Calculated properties

When orthorhombic barium magnesium zinc selenide (BaMgZnSe$_3$) (Cmcm, No. 63) is calculated with a hybrid's calculation of manganese's light (HSE06 ΔSCF on r2SCAN+U's structure, scaled to measurement), the Mn²⁺ emission energy is 1.91 eV.
When orthorhombic ordered Mg$_{0.5}$Cd$_{0.5}$Se$_{0.5}$S$_{0.5}$ (Pca2$_1$, No. 29) is calculated with a hybrid's calculation of manganese's light (HSE06 ΔSCF on r2SCAN+U's structure, scaled to measurement), the Mn²⁺ emission energy is 2.189 eV.